[DFT (PBE)] NiAs-type scandium monotelluride, under uniaxial strain of -1.2% in the [0001] direction: volume per atom = 25.7 Å³/atom
[DFT (PBE)] Sc₂YN₃ (#63), under uniaxial strain of -1.5% in the [010] direction: volume per atom = 14.7 Å³/atom
[r2SCAN+rVV10] Ga3SbTe3 (Cm): volume per atom = 30.2 Å³/atom
[r2SCAN+rVV10] In₅N₃ (#156): volume per atom = 18.3 Å³/atom
[r2SCAN meta-GGA] PtNiCa (#74): volume per atom = 16.8 Å³/atom
[PBE+U] MnSr₂O₃Cl (#129): volume per atom = 16.4 Å³/atom [expt.: volume 15.54 Å³/atom (diffraction)]
[PET-OMAD-S (machine-learned potential)] NaI (Fm-3m), at 0.5 GPa: volume per atom = 31.9 Å³/atom [expt.: NaI (Fm-3m) at ambient pressure: volume 33.90 Å³/atom (diffraction)]
[r2SCAN meta-GGA] Mo₂Ti₃ (#139): volume per atom = 16.2 Å³/atom
[r2SCAN meta-GGA] beryllium phosphide (#137): volume per atom = 13.2 Å³/atom
[r2SCAN meta-GGA] CoV₆Sb (#200): volume per atom = 13.7 Å³/atom
[r2SCAN meta-GGA] La3SnSe3 (C2): volume per atom = 28.5 Å³/atom
[r2SCAN meta-GGA] B₂N (#119): volume per atom = 7.3 Å³/atom